DFT results

Within rSCAN, Heusler SnCo$_2$Ti (+3% biaxial strain in (110), no Poisson relaxation) is found to have a density of states within about 0.2 eV of the Fermi level of 0.224 states/eV per atom, a mean Fermi velocity of 4.326 10⁵ m/s, a spin polarisation near the Fermi level of 97.70 % and a largest spin moment on one atom of 1.254 μB. Experiment gives unstrained SnCo2Ti (Fm-3m) an ordered moment of 1.03 μB (for Co, Moment per Co).
Ca$_4$S$_3$ in R-3m was studied in vdW-DF3-opt2, where its barrier to sliding equals 5.11 meV/Å² and its barrier to sliding, at the harder gap if there are two equals 5.11 meV/Å².
Within DFT-r2SCAN, SrH2GeO2BrCl in Cm is found to have a formation energy of -1.65 eV/atom.
Within DFT-r2SCAN, NiScAs in F-43m is found to have a shear modulus of 75.5 GPa, a Young's modulus of 189 GPa, a Poisson ratio of 0.25, a density of 6.10 g/cm³, a hydrostatic bulk modulus of 127 GPa and a universal anisotropy index of 0.01.
BiGa$_2$Au$_3$ in Pmmn was studied in DFT-r2SCAN, where its electrons per atom (filled shells, Au 5d) equals 9.6, its band centre from the Fermi level (filled shells, Au 5d) equals -4.92 eV, its electrons per atom (filled shells, Ga 4s) equals 1.3, its band centre from the Fermi level (filled shells, Ga 4s) equals -6.58 eV, its electrons per atom (filled shells, Ga 4p) equals 2.2 and its band centre from the Fermi level (filled shells, Ga 4p) equals -3.96 eV.
Rb2CdCr2O8·2H2O in P-1 was studied in DFT-r2SCAN, where its energy above hull equals 0.0 meV/atom, its cohesive energy equals 4.17 eV/atom and its density equals 3.48 g/cm³.
Valence-band holes in Lu$_3$BC$_3$ in Cmcm was studied in r2SCAN with spin–orbit coupling (remark: The undoped crystal's own electrons and holes change the coefficient by 10 μV/K or more up to 10²¹ per cm³ at 300 K, up to 10²¹ at 600 K and up to 10²¹ at 900 K, and the second set's often at heavier doping and lower temperature too. Those values, of which some even have their sign reversed, hang on the overlap, and on giving electrons and holes the same relaxation time. r2SCAN can close a real gap), where its highest power factor over relaxation time (900 K) equals 0.40 ×10¹⁰ W/(m K² s).
Within r2SCAN+rVV10 with HSE06 band edges, Ga on Ge's site in Ge8Se7S in P-1 (site 2i at 0.35 0.46 0.12) is found to have an emission width at 300 K (electron capture at charge 0) of 0.28 eV.
Sn$_8$MnZn$_7$Cu$_{16}$Se$_{24}$S$_8$ in P1 was studied in DFT-r2SCAN (remark: the magnetic order is undecided), where its magnetic moment equals 0.08 μB/atom.
Within DSH, AlGaSc$_2$N$_4$ in I-4 (+3% [110] uniaxial strain) is found to have a calculated smallest direct gap of 4.863 eV.
Interstitial F in SbO2F in Cc was studied in DFT-HSE06, where its transition level above valence band (+1/-1) equals 1.82 eV and its transition level below conduction band (+1/-1) equals 1.41 eV.
Pt$_5$CrV$_4$ in P4/mmm was studied in DFT-r2SCAN, where its states at the Fermi level equals 0.61 per eV per atom.
cubic antiperovskite Ca$_3$SiO was studied in r2SCAN with spin–orbit coupling (remark: The undoped crystal's own electrons and holes change the coefficient by 10 μV/K or more up to 10¹⁸ per cm³ at 300 K, up to 10¹⁹ at 600 K and up to 10¹⁹ at 900 K, and the second set's often at heavier doping and lower temperature too. Those values hang on the gap, and on giving electrons and holes the same relaxation time. r2SCAN usually makes a gap too narrow. HSE06 gives these bands a gap of 0.46 eV), where its undoped conductivity over relaxation time (300 K) equals 0.062 ×10¹⁸ per Ω m s, its undoped conductivity over relaxation time (600 K) equals 0.89 ×10¹⁸ per Ω m s and its undoped conductivity over relaxation time (900 K) equals 2.8 ×10¹⁸ per Ω m s.
Within r2SCAN+D3(BJ), Au2Al2Se3Te in C2 (remark: without LO-TO splitting) is found to have a highest zone-center phonon of 371 cm-1.
Ti$_3$SbN in C2/m was studied in DFT-r2SCAN, where its resistivity times mean free path along worst axis equals 25.2 ×10⁻¹⁶ Ω m².
Within DFT-r2SCAN, In$_3$ScS$_6$ in R3 (remark: signs depend on the cell's orientation) is found to have an electrons' part of the Pockels coefficient (r11) of -0.15 pm/V, an electrons' part of the Pockels coefficient (r13) of 0.04 pm/V, an electrons' part of the Pockels coefficient (r51) of 0.04 pm/V, an electrons' part of the Pockels coefficient (r33) of 0.23 pm/V, an electrons' part of the Pockels coefficient (r22) of -0.48 pm/V and an electrons' part of the Pockels coefficient (r41) of 0.00 pm/V.